DFT results

beta-vanadium pentoxide (+1.2% biaxial strain in the (001) plane) was studied in rVV10, where its calculated band gap equals 1.38 eV. In experiments on unstrained V2O5 (orthorhombic layered (Pmmn)), the optical gap is 2.38 eV (optical reflectance).
Within HSE06, orthorhombic PbThTe3 (Fddd, orthorhombic) is found to have a calculated band gap of 2.39 eV.
tetragonal HfRuP (P4/nmm, tetragonal) was studied in r2SCAN, where its calculated band gap equals 0.00 eV. Experimentally, HfRuP (hexagonal Fe2P type, P-62m) has a band gap of 0 eV (a metal, no gap).
Al7PAs2Sb4 (R3m) was studied in LDA, where its calculated band gap equals 0.31 eV.
A (100) slab of monoclinic Al6PAs5 (C2, monoclinic) (12.0 Å film) was studied in HISS, where its calculated band gap equals 2.02 eV.
Within vdW-DF3-opt1, rhombohedral Y2Ru3Ni (R-3m, rhombohedral) is found to have a calculated band gap of 0.00 eV.
Within HSE06, orthorhombic Na2PtO2 (Immm, orthorhombic) is found to have a calculated band gap of 3.08 eV.
Within PBEsol, hexagonal Hf6PtAl2 (P-62m, hexagonal) (+1.6% uniaxial strain along [1-100], other dimensions held) is found to have a calculated band gap of 0.00 eV.